hexagonal La2O3 (P-3m1), complex of Al incorporated on the La sublattice and a H interstitial defect (Al_La–H_i) | PBE0 | association energy (positive = bound) for (Al_La–H_i)[+] from Al_La[0] + H_i[+]: 0.87 eV | association energy (positive = bound) for (Al_La–H_i)[−] from Al_La[0] + H_i[−]: 0.31 eV
LaMn2Ge2 (I4/mmm), (103) surface | r2SCAN | work function Φ: 3.64 eV
C6H2Br2N2O (P212121), at p = 1 GPa | rev-vdW-DF2 | harmonic average of the effective mass of holes over crystal directions: 6.241 m_0
GeAsSe (Pnna), H interstitial defect (H_i), defect formation energy minimized over growth conditions | r2SCAN+rVV10 with HSE06 band edges | formation energy (EF = Eg/2): 1.38 eV
orthorhombic BaF2, conduction electrons | r2SCAN + SOC | maximum power factor per unit relaxation time (PF/τ) for Seebeck magnitudes ≥ 100 μV/K at 300 K: 3.8 ×10¹⁰ W/(m K² s) | maximum power factor per unit relaxation time (PF/τ) for Seebeck magnitudes ≥ 100 μV/K at 600 K: 14 ×10¹⁰ W/(m K² s)
melt-quenched amorphous Ga18Ge29Te53 | r2SCAN (remark: a learned potential made the glass) | static k value: 21.621
cubic GaAs(110)/hexagonal MoSe2(0001) stack | r2SCAN+rVV10 | ideal work of separation: 0.26 J m⁻² | shortest interatomic distance across the interface: 3.51 angstrom | dipole potential step across the interface: -0.04 eV
NaBrO3 (P213) | r2SCAN | rigidity modulus: 18.8 GPa | E-modulus: 47.3 GPa | negative ratio of transverse to axial strain: 0.26 | calculated density: 3.38 g/cm³ | bulk modulus (K): 32.6 GPa | universal anisotropic index: 0.09; vs lab value: shear modulus 16.69 GPa (cubic, single crystal, 300 K, Hill average of single-crystal constants, adiabatic, ultrasonic pulse), Poisson's ratio 0.265 (cubic, single crystal, 298 K, Hill average of single-crystal constants, adiabatic, ultrasonic pulse), density 3.254 g/cm³ (FeSi type), bulk modulus 30.8 GPa (298 K, adiabatic)
Ru3Pt5 (P4/mmm) | r2SCAN | average interband ε₂ between 800 and 2500 nm: 90
Rb5PdAuO2 (P4/mmm) | r2SCAN+rVV10 | mean Bader charge on rubidium atoms: 0.76 e | mean Bader charge on palladium atoms: -0.29 e | mean Bader charge on gold atoms: -0.87 e | mean Bader charge on oxygen atoms: -1.31 e
ZrTe (P-6m2) | r2SCAN | V/N: 24.4 A^3/atom; vs lab value: volume 23.68 Å³/atom (diffraction)
Sn3IrS8 (R-3m) | r2SCAN+rVV10 | Im ε_inter at ħω = 3 eV: 5.6 | Im ε_inter at ħω = 5 eV: 10
Rb2KMnH6 (Fm-3m) | r2SCAN | local magnetic moment on Mn: 1.61 μB
SrPt2SnGe (P4/nmm) | r2SCAN | EFG Vzz (Sr): 1.89 ×10²¹ V/m² | quadrupole asymmetry parameter for strontium: 0.00 | magnitude of the Sr quadrupole coupling constant: 14.0 MHz | highest zero-field quadrupole resonance frequency of the Sr nuclei: 2.33 MHz | EFG Vzz (Sn): -13.2 ×10²¹ V/m² | quadrupole asymmetry parameter for tin: 0.00
beta-MnB4O7 | r2SCAN+U | K/G: 1.78 | longitudinal speed of sound: 10.2 km/s | shear sound velocity: 5.80 km/s | Debye-averaged speed of sound: 6.45 km/s | θD: 966 K | lower limit of lattice thermal conductivity: 3.1 W/m·K
SrPd4O8 (R-3m), T = 600 K | r2SCAN | κ-weighted median phonon group velocity for transport along the most conductive direction: 2.2 km/s | median lifetime of phonons carrying heat along the best-conducting direction: 3.2 ps
luzonite-type In3GaAs4 (P-43m), Co incorporated on the Ga sublattice (Co_Ga) | r2SCAN+rVV10 with HSE06 band edges (remark: further charges may be stable) | unpaired-electron count n_unp at a net charge of -1: 3
Y5Pt2In4 (Pbam) | r2SCAN | ρ × λ (worst axis): 50.6 ×10⁻¹⁶ Ω m²
Cs4Mn2PdF12 (I41/amd) | r2SCAN+U | EFG Vzz (Cs): -1.26 ×10²¹ V/m² | quadrupole asymmetry parameter for cesium: 0.40 | magnitude of the Cs quadrupole coupling constant: 0.105 MHz | highest zero-field quadrupole resonance frequency of the Cs nuclei: 0.022 MHz | EFG Vzz (Mn): 2.31 ×10²¹ V/m² | quadrupole asymmetry parameter for manganese: 0.52
Na6BaO4 (P42/nmc) | r2SCAN | hole eff. mass (ab plane): 3.6 m_0 | c-axis hole effective mass: 12 m_0
LiNpSbS4 (Imma) | r2SCAN+rVV10 | magnetization M: 0.00 μ_B/atom
LaPdPt (Imma) | r2SCAN | rigidity modulus: 45.4 GPa | E-modulus: 122 GPa | negative ratio of transverse to axial strain: 0.35 | calculated density: 12.2 g/cm³ | bulk modulus (K): 135 GPa | universal anisotropic index: 0.34
HfPdAg (I4mm) | r2SCAN | ΔEf: -0.48 eV/atom
Cs3K2LiSb2 (R-3m) | PBEsol (remark: without LO-TO splitting) | ω_max(Γ): 450 cm^-1
ScPtPd2 (P4/mmm) | r2SCAN+SOC | electronic DOS in a window of about ±0.2 eV centered on the Fermi energy: 0.698 states/eV per atom
ScIn5S4 (P21/m) | r2SCAN+rVV10 | calculated density: 4.79 g/cm³ | energy above the convex hull of competing phases: 54 meV atom⁻¹ | E_coh: 3.83 eV/atom | density of states at the Fermi level: 0.13 per eV per atom
TiPd3Cu (Cmcm) | r2SCAN | V/N: 14.2 A^3/atom
layered hexagonal AlN | HSE06 | calculated band-gap energy: 4.74 eV; vs lab value: AlN (2H, P63mc): band gap 6.2 eV (direct)
Pb3Te2Cl2 (C2/m) | r2SCAN+rVV10 | b-axis electron effective mass: 0.15 m_0 | effective electron mass at 6° to the a direction: 0.27 m_0 | electron effective mass at 6° from c*: 1.0 m_0
AcAg2O4 (C2/c) | r2SCAN | V/N: 14.5 A^3/atom
NaYb2F7 (Cmm2) | r2SCAN | first-neighbor distance r(Yb–F): 2.14 angstrom | first-neighbor distance r(Na–F): 2.19 angstrom
TaCo4Cu (F-43m) | r2SCAN | V/N: 12.1 A^3/atom